DFT results

Compound & Space group & System & Functional & Remark & Result & measured \\
\hline
MgCdSe2 & P-4m2 & - & r2SCAN+rVV10 and r2SCAN & - & mean longitudinal polar phonon 30 meV & - \\
Ti2Bi & I4/mmm & - & DFT (PBEsol) & - & bulk modulus 92 GPa & - \\
87R-SiC & R3m & +1.6% biaxial strain in the (0001) plane & HSE06 hybrid DFT & - & calculated smallest direct gap 4.080 eV; energy relative to the unstrained cell 10.00 meV/atom; mean in-plane stress, positive in tension 9.445 GPa & unstrained SiC (3C, F-43m): smallest direct gap = 6.0 eV (298 K) \\
Nb2RuPt & P4/mmm & - & r2SCAN meta-GGA & - & formation energy -0.5 eV/atom & - \\
K2ZnP2O7 & P42/mnm & - & r2SCAN meta-GGA & - & mean phonon frequency (K) 136 cm-1; mean phonon frequency (Zn) 185 cm-1; mean phonon frequency (P) 632 cm-1; mean phonon frequency (O) 505 cm-1 & - \\
Au2PdAl & Cmcm & - & r2SCAN meta-GGA & - & formation energy -0.4 eV/atom & - \\
YSc2B6 & P6/mmm & - & r2SCAN meta-GGA & - & reflectance (450 nm) 39 %; reflectance (550 nm) 37 %; reflectance (633 nm) 36 %; reflectance (650 nm) 35 % & - \\
double perovskite La2CuIrO6 & P-1 & - & r2SCAN+U & - & states at the Fermi level 0.063 per eV per atom & - \\
V3Ru4Zn & R-3m & - & DFT (PBEsol) & - & elastic constant C33 423.1 GPa; elastic constant C44 114.1 GPa; Poisson's ratio (Hill average) 0.310; longitudinal speed of sound in a polycrystal 6.517 km/s; transverse speed of sound in a polycrystal 3.422 km/s; elastic Debye temperature 483.8 K & - \\
BaCaMnF7 & P21/c & - & r2SCAN+U shifted to the HSE06 gap & - & onset of direct absorption at 1 per μm 3.96 eV; calculated onset above band gap 0.04 eV; onset of direct absorption at 10 per μm 7.03 eV; direct absorption at 589 nm 0.00 per μm; efficiency of an ideal solar cell 0.5 μm thick by direct absorption 0.0 % & - \\
GaAl3N4 & P-4m2 & - & ωB97X & - & calculated smallest direct gap 9.761 eV & GaAl3N4 (alloy, P63mc): band gap = 5.2 eV (film, doped, 295 K, photoluminescence) \\
Cu2Ge & P4/nmm & - & r2SCAN meta-GGA & - & lattice constant a 3.697 Å; lattice constant c 5.953 Å & - \\
Y2Sc2BiTe3 & Cmmm & - & r2SCAN meta-GGA & - & density of states within about 0.2 eV of the Fermi level 0.599 states/eV per atom & - \\
LaZnSi & I41md & - & rVV10 & - & formation energy -0.6 eV/atom & - \\
MnCrGeO6 & P42nm & - & r2SCAN+U & - & distance to the next valence band of its spin 0.00 eV & - \\
amorphous Hf0.9Pr0.1O1.95 on GaN & - & - & r2SCAN with hybrid band edges & a learned potential made the glass; this method failed a lab check: barrier for electrons; 4f levels left out & electron barrier 1.827 eV & - \\